Calculated properties

[r²SCAN+U shifted to the HSE06 gap] low-temperature tetragonal Pr2NiO4 (remark: 4f levels left out): direct absorption edge (α = 1 μm⁻¹) = 4.41 eV, computed offset of the absorption onset above the band gap = 1.10 eV, direct absorption edge (α = 10 μm⁻¹) = 5.25 eV, direct optical absorption coefficient α at λ = 589 nm = 0.00 per μm, ideal PCE at 0.5 μm absorber thickness (direct transitions only) = 0.0 %
[r²SCAN] Ga2 Mn1 Rh1 (space group P4/mmm): real part of the relative permittivity at 633 nm = -0.17, ε″(633 nm) = 15
[r²SCAN + SOC] InTaCl6 (space group R-3m): SOC-induced valence-band spin splitting = 0.00 meV, valence-band spin-splitting coefficient α = 0.00 eV Å, conduction band spin-splitting energy = 0.00 meV, conduction-band spin-splitting coefficient α = 0.00 eV Å
[r²SCAN+U+rVV10 and r²SCAN+U] CdI2-type NiO2: Fröhlich polaron constant α of conduction electrons = 0.264, binding energy of the electron polaron = 22 meV, electron polaron mass = 0.89 m₀, hole Fröhlich coupling constant = 0.476, polaron binding energy E_p (holes) = 40 meV, polaron effective mass m_p* (holes) = 2.7 m₀
[r²SCAN+rVV10] Mn1 Se2 (space group R-3m), on the lattice of MnS2: net magnetization = 0.98 μB/atom; vs experimental value: Mn1 Se2 (P-3m1): saturation moment per atom 1.3 μB (monolayer, film, approximate, MBE-grown on GaSe-seeded GaAs)
[HSE06] type-V clathrate Si (space group P63/mmc): computed minimum direct energy gap = 1.98 eV, computed band gap including spin-orbit coupling = 1.97 eV; vs experimental value: Si (Fd-3m): smallest direct gap 3.4 eV (298 K, at Γ); Si (diamond cubic, Fd-3m): band gap 1.12 eV (300 K, absorptance spectroscopy with Tauc analysis)
[r²SCAN+rVV10] F-43m CdSe(110) on P6222 CrSi2(10-10): minimum distance across the interface d_min = 2.37 Å
[r²SCAN] Mg1 O6 Sb2 (space group P4_2/mnm), (100)-oriented surface: ΔE_ads(NH3) at a metal/metalloid cation site = -1.74 eV
[r²SCAN] Nb3 Ti2 Zn2 (space group C2/m): magnitude of the Zn quadrupole coupling constant = 11.0 MHz, frequency of the uppermost Zn NQR line = 3.12 MHz
[r²SCAN] Rh1 Sn4 Sr2 Zn3 (space group P-4m2): ρλ product along the least favorable axis = 33.4 ×10⁻¹⁶ Ω m²
[r²SCAN] Ta1 Ti1 Zn2 (space group P4/mmm): mean imaginary part of the interband dielectric function from 800 to 2500 nm = 24
[r²SCAN+rVV10] BaSrNi3 (space group P3m1): N(E_F) = 0.66 per eV per atom
[HSE06+BSE] CaMgO2 (space group Pmmn), +0.8% biaxial strain in the (001) plane: refractive index at 589 nm including excitonic effects = 1.958
[r²SCAN] NH4CsF2 (space group Pnma): conduction-band density-of-states effective mass = 0.52 m₀, N_c at 300 K = 9.4e+18 per cm³, gap to the next-higher conduction band = 0.65 eV, hole mass = 9.7 m₀, hole density-of-states effective mass = 12 m₀, N_v at 300 K = 1e+21 per cm³
[PET-OMat-S (machine-learned potential)] La1 P1 Rh1 (space group I4_1md): lowest zone-center optical phonon frequency (negative if imaginary) = 73.10 cm^-1
[EAM (force field)] Pt1 Ta5 (space group C2/m): bulk elastic modulus = 190 GPa